| crystal | symmetry | system | theory | calculated band-gap energy [eV] | experiment |
|---|---|---|---|---|---|
| BaSr₃Zr₄Se₁₂ | Pm | - | DFT-r2SCAN | 0.53 | - |
| Ca₂AlGeP | P2₁/m | - | DFT-r2SCAN | 0.27 | - |
| PtTe₅ | Cmmm | - | optPBE-vdW | 0.00 | - |
| MgRu₂Al₃ | - | thin (110)-oriented layer, with a thickness of about 9 Å, orientation given in the ordered crystal's own axes | DFT-HSE06 | 0.00 | - |
| Mg₇NiO₈ | P4/mmm | - | DFT-HSE06 | 5.33 | - |
| Sr₄SbTe₂Cl | I4/mmm | - | r²SCAN50 | 3.79 | - |
| FeAl₂I₈ | C2/m | - | DFT-HSE06 | 3.28 | - |
| KMnP₂Se₇ | P1 | - | r²SCAN+rVV10 | 0.00 | - |
| Sn₃HfO₈ | C222 | - | SG4 | 2.48 | - |
| Zn3ScS4 | Cmmm | on the lattice of Mg3ScS4 | DFT-PBEsol | 0.00 | - |
| InGa₃Al₂N₆ | Cm | - | HISS+SOC | 3.79 | - |
| C₇H₈Cl₂O₄ | C2 | pressure: 4 GPa | r²SCAN+D3(BJ)-ATM | 3.90 | - |
| SrCu4Sb2 | P42/mnm | - | DFT-HSE06 | 0.00 | - |
| YSc₅WO₁₂ | P1 | (001) in-plane biaxial strain of -1% | DFT-HSE06 | 4.73 | - |
| HfZrSn2Te8 | I-4m2 | - | r²SCAN+SOC | 0.00 | - |
| MgZrO₃ (magnesium zirconate) | R-3 | - | DFT-r2SCAN | 5.10 | - |
| Cu₂GaBS₄ | I-4 | - | DFT-HSE06 | 3.05 | - |
| 4H-tin disulfide | - | (0001) in-plane biaxial strain of +4.5% | PBEsol+D3 | 0.72 | unstrained SnS2 (4-layer polytype, P63mc): band gap = 2.22 eV (optical absorption) |
| Ba₂TiGe₂O₈ (barium titanium germanate) | Cmm2 | - | PBE0 | 6.36 | - |
| Mn₄GaGe | P-6m2 | - | DFT-r2SCAN | 0.00 | - |
| Au5SnSi | P4/mmm | - | DFT-r2SCAN | 0.00 | - |
| Rb₂Zn₃GeP₄ | C222 | - | DFT-HSE06 | 0.81 | - |
| pyrite-type osmium disulfide | Pa-3 | - | BEEF-vdW | 0.00 | optical gap = 2.0 eV (300 K, direct) |
| Ru₃CoNiAl₅ | P4mm | - | DFT-PBEsol | 0.00 | - |